Simulation summary

crystal; symmetry; case; functional; remark; volume [Å³ per atom]; measured
InGa3P4; Pm; at 3 GPa; WC; -; 21.0; -
perovskite gadolinium scandate; -; -; r2SCAN+rVV10; -; 12.4; volume 12.47 Å³/atom (diffraction)
Al3 As1 In1 N3; Pm, #6; at 8 GPa; r2SCAN; -; 13.4; -
Lu2 Mg1 O4; Cmce, #64; -; SevenNet-l3i5 (machine-learned potential); -; 12.1; -
Ag2 Cs1 I3; P2_1, #4; -; r2SCAN+rVV10; -; 36.4; Ag2 Cs1 I3 (Pnma): volume 39.52 Å³/atom (diffraction)
Br6 Cs1 Na1 Np1; P-31c, #163; -; r2SCAN+U; -; 43.1; -
Au4 Sc1 Si2; Cmmm, #65; -; r2SCAN; -; 17.6; -
Hg2SnPbAs4; I-42m; -; AM05; -; 29.3; -
Br1 In1 Te1; P3m1, #156; -; r2SCAN+rVV10; -; 36.9; Br1 In1 Te1 (P21/c): volume 34.31 Å³/atom (diffraction)
In5 Ir3 La2; Cmc2_1, #36; -; r2SCAN; -; 22.4; -
Al8 Ge1 Rh2; C2/m, #12; -; r2SCAN; -; 15.5; -
Np3 O12 Pb1 Tl2; R-3m, #166; -; r2SCAN; -; 17.1; -
CoNiP; P4/nmm; -3% biaxial strain in the (100) plane; WC; -; 10.4; -
W0.75Cr0.25; Im-3m, #229; disordered solid solution; r2SCAN; -; 15.1; -
ordered HgSe0.25S0.75; P-43m, #215; -; LDA; -; 25.0; -
Cu4 In1 La1; F-43m, #216; -; r2SCAN; -; 16.6; -
Ag4 Pd1 Pt1 Y6; I4/mmm, #139; -; r2SCAN; -; 22.9; -
Cs4KNaSb2; P-6m2; -; r2SCAN+rVV10; -; 46.9; -
O5 P1 Sb1; C2/c, #15; -; r2SCAN+rVV10; -; 12.3; volume 12.35 Å³/atom (diffraction)
Ag2 Ni1 Sn4; C2/m, #12; -; PET-OMat-S (machine-learned potential); -; 22.0; -
Ga1 In1 O8 W2; Imm2, #44; at 1.5 GPa; HSE12; -; 11.1; -
MnFe2Al2In; I4/mmm; -; MACE-MPA-0 (machine-learned potential); doubtful: it relaxed to a cell whose proportions differ from the given one's by over 8%; 14.0; -
La8CN3; C2/m; -; r2SCAN+rVV10; -; 26.3; -
Cu1 Hf1 W1; P4/nmm, #129; -; MS-PBEl; -; 16.0; -
Ir1 Pt3 Rh4; R-3m, #166; at 3 GPa; r2SCAN+SOC; -; 14.2; -
Na2Mg5Ga3; I4/mmm; -; r2SCAN; -; 22.7; -
WNi3; Pm-3m; -; HISS; -; 11.6; -
Ga3 In2 Sn2; P-1, #2; -; r2SCAN; -; 24.4; -
Ga1 Y8 Zn2; C2/m, #12; -; r2SCAN; -; 27.4; -
La2 Rh4 Sb3 Sn1; P-4m2, #115; -; r2SCAN; -; 21.7; -
ordered Cd0.5Zn0.5O; P3m1, #156; -; r2SCAN; -; 13.9; -
Ag2 Ni6 Pb11 Sn1; Pm, #6; -; HSE06; -; 22.3; -